AlInN2 [R-3m, no. 166]; LDA; volume 10 Å³/atom
δ′-niobium nitride, +2% biaxial strain in the (0001) plane, other dimensions held; SevenNet-0 (machine-learned potential); lowest optical phonon at the zone centre (negative if imaginary) 85.66 cm⁻¹
hexagonal La2O2S [P-3m1]; HSE06@PBE; theoretical band gap 4.3 eV
lithium indium diselenide [R-3m, no. 166]; derived from perturbation theory for the dielectric response (r2SCAN); largest principal refractive index 2.79; mean Born charge of In 3.47 e
Al2CuMn [I4/mmm, no. 139]; r2SCAN; largest atomic moment 3.07 μB; magnetisation 0.00 T; size of the spin polarisation at Fermi level 0.0 %; lead of parallel spins over the best other order -165 meV per magnetic atom
HgMgTe2 [P3m1, no. 156]; PBEsol+D3(BJ)+SOC (remark: doubtful: it includes the strain energy of another functional's geometry); formation energy -0.4 eV/atom
indium titanate [C2/m, no. 12]; optB86b-vdW; volume 13 Å³/atom
HfLa2O5 [Cmcm, no. 63]; PBE; density 7.46 g/cm³; cohesive energy 7.06 eV/atom
half-Heusler ScNiSb [F-43m]; PET-OMAD-S (machine-learned potential); mean lattice thermal conductivity at 300 K 13.10 W/(m K); mean lattice thermal conductivity at 300 K with a single isotope of each element 13.45 W/(m K) [observed: thermal conductivity 8.1 W/(m K) (295 K, measured total)]
PdSr2O3 [Immm, no. 71]; r2SCAN+rVV10; formation energy -2.3 eV/atom
Al8Re4La [I4/mmm, no. 139]; r2SCAN; formation energy -0.4 eV/atom
scheelite-type yttrium chromate(V); r2SCAN+U (remark: the magnetic order is undecided); magnetic moment 0.0 μB/atom
GaZnNaN2 [P3m1, no. 156]; r2SCAN; magnetic moment 0.0 μB/atom
Ga2CaO2Se2 [P-3m1, no. 164]; r2SCAN+rVV10; volume 19 Å³/atom
RbAuC4 [P6/mmm]; r2SCAN+rVV10; volume 18 Å³/atom
PaOCl3 [C2/m]; r2SCAN+rVV10; volume 25 Å³/atom
LaSr2N2Cl [P-3m1, no. 164]; HSE06; magnetic moment 0.0 μB/atom
brucite MgH2O2 [P-3m1, no. 164], 2D sheet, 5 layers; PBE+D3(BJ); surface ionization energy 4.5 eV
(11-20)-oriented InBSb2 surface [P3m1, no. 156], 6.1 Å film; PBEsol (remark: doubtful); density of states within about 0.2 eV of the Fermi level 0.163 states/eV per atom
Cs2SiTe3 [C2/m, no. 12]; HSE06; theoretical least direct gap 1.98 eV
YKTe2 [R-3m, no. 166]; HSE06; formation energy -1.6 eV/atom
La2CAs [I-42d, no. 122]; r2SCAN; volume 23 Å³/atom
cubic rhodium silicide [P213, no. 198]; r2SCAN; volume 13 Å³/atom [observed: RhSi (P21/c): volume 13.04 Å³/atom (diffraction)]
IrMg2B2 [Immm, no. 71]; r2SCAN; formation energy -0.3 eV/atom
calcium carbide [I4/mmm, no. 139]; PBEsol; lattice constant a 3.825 Å; lattice constant c 6.346 Å; density 2.293 g/cm³; mean distance to the nearest neighbour 1.688 Å; shortest distance from C to its first shell of neighbours 1.262 Å; longest distance from C to its first shell of neighbours 1.262 Å [observed: a = 3.88 Å, density 2.22 g/cm³ (tetragonal, 298 K)]
Al7PdBa2 [P4mm, no. 99]; r2SCAN; volume 23 Å³/atom
SrBaSb2As [Fmmm, no. 69]; PBE; volume 33 Å³/atom
Mo4Al17S32 [Cmm2, no. 35]; r2SCAN; formation energy -1.2 eV/atom
Sr3BaTe4 [Pm-3m, no. 221]; PBEsol; shear modulus (Hill average) 20.46 GPa; Young's modulus (Hill average) 51.27 GPa; highest zone-centre vibration of the computed cell 128.6 cm⁻¹; energy of mixing from BaTe and SrTe in the Fm-3m structure 16.55 meV/atom; Poisson's ratio (Hill average) 0.253; longitudinal speed of sound in a polycrystal 3.516 km/s
ferric chloride [Cm, no. 8]; r2SCAN; formation energy -1.1 eV/atom [observed: FeCl3 (molysite, R-3): formation enthalpy -95.8 kcal/mol]
CuAu-ordered GaAlAs2 [P-4m2, no. 115]; GFN1-xTB (tight binding); energy of mixing from GaAs and AlAs in the F-43m structure -30.20 meV/atom
GaBaH5 [P63/m, no. 176]; r2SCAN; formation energy -0.3 eV/atom